{"compound": "orthorhombic barium pyroarsenate (Ba2As2O7)", "space_group": "Imma, #74", "method": "WC", "remark": "doubtful: it includes the strain energy of another functional's geometry", "formation enthalpy [eV per atom]": -1.77}
{"compound": "MnAl3", "space_group": "I4/mmm", "method": "r²SCAN", "log-log slope of magnetic moment versus volume": 2.36, "B [GPa]": 80.4}
{"compound": "Ba2CuO3", "space_group": "Immm", "system": "at 600 K", "method": "r²SCAN", "κ_lat [W m⁻¹ K⁻¹]": 2.7, "κL (isotopically pure) [W m⁻¹ K⁻¹]": 2.7, "lattice thermal conductivity of a polycrystal with 100 nm grains [W m⁻¹ K⁻¹]": 2.1, "lattice contribution to the thermal diffusivity [mm²/s]": 1.2, "volumetric heat capacity at constant volume [MJ/(m³ K)]": 2.36, "heat-capacity-weighted mean anharmonic linewidth relative to frequency (%)": 7.2}
{"compound": "ZnFeIrO6", "space_group": "P-31c", "method": "r2SCAN+U", "bulk-to-shear modulus ratio": 2.41, "longitudinal elastic wave velocity (vl) [km/s]": 5.48, "transverse speed of sound [km/s]": 2.83, "average sound speed v_avg [km/s]": 3.17, "Debye temperature [K]": 429, "κph,min [W m⁻¹ K⁻¹]": 1.3}
{"compound": "indium arsenide (InAs)", "observed": "formation enthalpy = -58.6 kJ/mol (298 K)", "method": "HSE06+D3", "formation enthalpy [eV per atom]": -0.29}
{"compound": "orthorhombic Ga5PAs2Sb2", "space_group": "Imm2, #44", "method": "PBEsol", "Debye temperature from elastic constants [K]": 305.6}
{"compound": "monoclinic Ba3(UO2)2(As2O7)(AsO4)2", "space_group": "C2/c, #15", "method": "r2SCAN + spin-orbit coupling", "SOC-induced valence-band spin splitting [meV]": 0.00, "valence-band spin-splitting coefficient α [eV Å]": 0.00, "conduction-band spin splitting [meV]": 0.00, "spin-splitting coefficient αCB [eV Å]": 0.00}
{"compound": "trigonal LaSrZn2Sn2", "space_group": "P-3m1, #164", "method": "LAK", "D(E) averaged from about 0.2 eV below to about 0.2 eV above EF [states/eV per atom]": 0.360}
{"compound": "orthorhombic Hf2RuSi2", "space_group": "Immm, #71", "system": "99Ru Mössbauer parameters", "method": "r²SCAN", "isomeric shift of ruthenium referred to Ru metal [mm/s]": -0.19, "electric quadrupole interaction parameter eQV_zz for ruthenium [mm/s]": 0.25, "Vzz(Ru) [×10²¹ V/m²]": 3.18, "asymmetry parameter of the electric field gradient at Ru": 0.58}
{"compound": "trigonal FeCo5", "space_group": "P-3m1, #164", "method": "r²SCAN", "L*": 76, "colour parameter a*": 1, "CIELAB b* (+ yellow, − blue)": -4, "C*": 4}
{"compound": "monoclinic Sr2Ge3O8", "space_group": "P2_1/c, #14", "method": "HSE06", "calculated lowest direct bandgap [eV]": 4.86, "bandgap calculated with spin–orbit coupling (SOC) [eV]": 4.86}
{"compound": "Ga2SiS", "space_group": "I-42d", "system": "+2% uniaxial strain along [100], other dimensions held", "method": "PBEsol", "remark": "doubtful", "low-frequency dielectric constant": 16.2}
{"compound": "triclinic La8RuAg2C", "space_group": "P-1, #2", "method": "r²SCAN", "Bader partial charge averaged over La sites [e]": 0.84, "Bader partial charge averaged over Ru sites [e]": -1.85, "Bader partial charge averaged over Ag sites [e]": -1.46, "Bader partial charge averaged over C sites [e]": -1.99}
{"compound": "C18H20N4O8", "space_group": "P-1", "method": "HSE06", "calculated lowest direct bandgap [eV]": 3.05, "bandgap calculated with spin–orbit coupling (SOC) [eV]": 3.01}
{"compound": "monoclinic Ge2SiAs3", "space_group": "C2/m, #12", "method": "r2SCAN+rVV10", "me* [m_e]": 0.28}
{"compound": "RhIrAl2", "space_group": "P4/mmm", "method": "r²SCAN", "elastic stiffness constant C11 [GPa]": 374, "elastic stiffness constant C12 [GPa]": 162, "elastic stiffness constant C13 [GPa]": 166, "elastic stiffness constant C33 [GPa]": 367, "elastic stiffness constant C44 [GPa]": 132, "elastic stiffness constant C66 [GPa]": 134}
{"compound": "orthorhombic Fe5Co6Rh", "space_group": "Cmmm, #65", "method": "r²SCAN", "density of states at the Fermi energy [per eV per atom]": 0.52}
{"compound": "cubic Al3InSe4", "space_group": "Pm-3m, #221", "system": "+1.6% uniaxial strain parallel to [110]", "method": "optB88-vdW", "remark": "without LO-TO splitting", "highest optical phonon frequency at Γ [cm⁻¹]": 176}
{"compound": "monoclinic Li3TiV3O8", "space_group": "C2/m, #12", "method": "r2SCAN+U", "energy above the hull (EAH) [meV atom⁻¹]": 37, "calculated density [g/cm3]": 3.98}
{"compound": "monoclinic strontium molybdate (SrMoO4)", "space_group": "P2_1/c, #14", "system": "temperature: 300", "observed": "SrMoO4 (I41/a): thermal conductivity = 4.04 W/(m K) (in the basal plane, 295 K, quoted from Flournoy and Brixner 1965)", "method": "r2SCAN+U", "maximum directional κL at 300 K from the r2SCAN+U phonon Boltzmann transport equation [W m⁻¹ K⁻¹]": 1.29, "average κL at 300 K without isotope scattering (r2SCAN+U, phonon BTE) [W m⁻¹ K⁻¹]": 1.12, "four-phonon scattering fraction for heat-carrying modes at 300 K from the Boltzmann transport equation with r2SCAN+U [%]": 14.2, "thermal-conductivity-weighted median phonon mean free path Λ50 at 300 K (Boltzmann transport, r2SCAN with Hubbard U) [nm]": 7.0, "r2SCAN+U phonon thermal conductivity in the a direction at 300 K from Boltzmann transport theory [W m⁻¹ K⁻¹]": 0.91, "lattice thermal conductivity along the b axis at 300 K (BTE, r2SCAN+U) [W m⁻¹ K⁻¹]": 1.17}
{"compound": "cubic Sc2IrAg", "space_group": "Fm-3m, #225", "method": "r²SCAN", "interband ε2 at 3 eV": 9.1, "interband ε2 at 5 eV": 11}
{"compound": "tetragonal NaMgBN2", "space_group": "I-4m2, #119", "method": "r²SCAN", "reciprocal of the direction-averaged inverse hole effective mass [m_e]": 1.466}
{"compound": "CuSbAs2", "space_group": "I-42d", "method": "r2SCAN + spin-orbit coupling", "remark": "The undoped crystal's own electrons and holes change the coefficient by 10 μV/K or more up to 10²⁰ per cm³ at 300 K, up to 10²⁰ at 600 K and up to 10²¹ at 900 K, and the second set's often at heavier doping and lower temperature too. Those values hang on the overlap, and on giving electrons and holes the same relaxation time. r2SCAN can close a real gap. HSE06 gives these bands no gap", "σaa/τ at zero doping and T = 300 K [×10¹⁸ per Ω m s]": 33, "σaa/τ at zero doping and T = 600 K [×10¹⁸ per Ω m s]": 40, "σaa/τ at zero doping and T = 900 K [×10¹⁸ per Ω m s]": 50, "σc/τ (undoped, 300 K) [×10¹⁸ per Ω m s]": 38, "σc/τ (undoped, 600 K) [×10¹⁸ per Ω m s]": 44, "σc/τ (undoped, 900 K) [×10¹⁸ per Ω m s]": 53}
{"compound": "tetragonal Sr6Al7O16F", "space_group": "I-42d, #122", "system": "(110) slab, terminated by O (out of AlO), with half a layer of Al2O4, Al, O, SrO2, Al (out of AlO) and Sr beneath, from the bulk band edges", "method": "HSE06", "E_vac − E_CBM [eV]": 1.60}
{"compound": "MgNbIr2", "space_group": "I4/mmm", "method": "r²SCAN", "wavelength of the reflectance dip [nm]": 640, "reflectance at the dip [%]": 51}
{"compound": "tetragonal RuAu2Zn5", "space_group": "I4/mmm, #139", "method": "r²SCAN", "Vzz(Ru) [×10²¹ V/m²]": -1.47, "asymmetry parameter of the electric field gradient at Ru": 0.00, "magnitude of e²qQ/h at the Ru site [MHz]": 16.3, "max. NQR freq. (Ru) [MHz]": 4.90}
{"compound": "Hf4PtGa3", "space_group": "Pmm2", "method": "r²SCAN", "absorption cross section per particle volume (C_abs/V) for a small sphere immersed in water, 400 to 700 nm [μm²/μm³]": 18, "absorption cross section per particle volume (C_abs/V) for a small sphere immersed in water, 700 to 1350 nm [μm²/μm³]": 5.4}
{"compound": "tetragonal YAu4", "space_group": "I4/m, #87", "method": "r²SCAN", "ε1 at 633 nm": -6.4, "imaginary part of the relative permittivity at 633 nm": 19}
{"compound": "Sr2AlSbO6", "space_group": "Fm-3m", "system": "electrons", "method": "HSE06 + spin-orbit coupling", "(S²σ/τ)_max at T = 300 K [×10¹⁰ W/(m K² s)]": 2.3, "(S²σ/τ)_max at T = 600 K [×10¹⁰ W/(m K² s)]": 6.5, "(S²σ/τ)_max at T = 900 K [×10¹⁰ W/(m K² s)]": 12}
{"compound": "monoclinic tantalum pentoxide (100) deposited on rhombohedral lanthanum aluminate (0001)", "method": "r2SCAN+rVV10", "work of separation (WoS) [J/m2]": 1.51, "shortest film–substrate distance [Å]": 2.08, "interface dipole Δ [eV]": 2.83}
{"compound": "monoclinic Y5SbS5", "space_group": "C2/m, #12", "method": "r2SCAN+rVV10", "hyperbolic bandwidth [eV]": 0.00, "absorptive part ε2 of the interband dielectric function averaged from 800 to 2500 nm": 4.7}
{"compound": "SnO2", "space_group": "Pnma", "method": "r²SCAN", "nearest-neighbour bond length d(Sn–O) [Å]": 2.05}